Laboratory data

Lu3Rh2In4 (P-6, 9 atoms per cell, Guinier powder XRD) by measurement -> unit cell volume 191.4 Å³
Sb (R-3m, hexagonal axes, 6 atoms per cell, diffraction) by measurement -> unit cell volume 181.2 Å³